First-principles data

When silicon dicarbodiimide (space group Pn-3m, No. 224) is calculated with r²SCAN, the volume is 21 Å³ per atom.
We ran HSE on a neutral rhodium vacancy defect in PtRh2 (space group I4/mmm, No. 139) (27-atom host supercell, Pt-rich regime) (remark: doubtful: it includes the strain energy of another functional's geometry) and found that its formation energy is 1.4 eV.
Experimentally, SiO2 (cristobalite) has a refractive index of 1.487 (at 589 nm). Experimentally, SiO2 (α-quartz, P3121) has an exciton binding energy of 0.6 eV (single crystal, approximate, absorption edge minus first exciton peak). We ran HSE06+BSE on silica (space group I4_1/amd, No. 141) and found that its binding energy of the lowest direct exciton is 0.726 eV and its refractive index at 589 nm with excitons is 1.752.
We ran r²SCAN on BaMgRhIn2 (space group P4/mmm) and found that its permittivity at 633 nm (ε1) is 8.9 and its permittivity at 633 nm (ε2) is 17.
When Ruddlesden-Popper Mn2Sr3O7 is calculated with r²SCAN + spin-orbit coupling, the magnetic anisotropy constant is 0.037 MJ/m³ and the magnetic anisotropy energy is 0.017 meV per magnetic atom.
In the lab, CaNaAsO4 (Pnma) shows a volume of 14.32 Å³/atom (173 K, diffraction). When CaNaAsO4 (space group Pnma, No. 62) is calculated with r²SCAN, the volume is 14 Å³ per atom.
We ran r²SCAN on CoThSb (space group F-43m, No. 216) and found that its energy above hull is 46 meV/atom, its cohesive energy is 5.09 eV/atom, its density is 9.98 g/cm³ and its formation energy with spin-orbit coupling is -0.688 eV/atom.
When Ga2AgZr2 (space group C2/m, No. 12) is calculated with r²SCAN, the nearest neighbours (Ga–Ga) is 2.44 Å, the nearest neighbours (Ag–Ga) is 2.50 Å and the nearest neighbours (Zr–Ga) is 2.80 Å.
We ran r²SCAN+rVV10 with HSE06 band edges on a hexagonal Cr2AlC(0001) contact on tetragonal Cu2CdSiTe4(110) (remark: this method failed a lab check: a barrier's change between two metals on one substrate) and found that its electron barrier is 0.52 eV and its hole barrier is 0.62 eV.
We ran r²SCAN on Pt5CaGe2 (space group Immm, No. 71) and found that its colour CIELAB (L*) is 79, its colour CIELAB (a*) is -1, its colour CIELAB (b*) is 0.00 and its colour CIELAB (C*) is 1.
We ran r²SCAN on Zn6Ag9Sr2 (space group P6/mmm, No. 191) and found that its nearest neighbours (Ag–Zn) is 2.66 Å and its nearest neighbours (Sr–Zn) is 3.29 Å.
We ran r²SCAN + spin-orbit coupling on conduction-band electrons in ZnCdSeS (space group R3m, No. 160) and found that its highest power factor over relaxation time (300 K) is 1.5 ×10¹⁰ W/(m K² s), its highest power factor over relaxation time (600 K) is 4.1 ×10¹⁰ W/(m K² s) and its highest power factor over relaxation time (900 K) is 7.3 ×10¹⁰ W/(m K² s).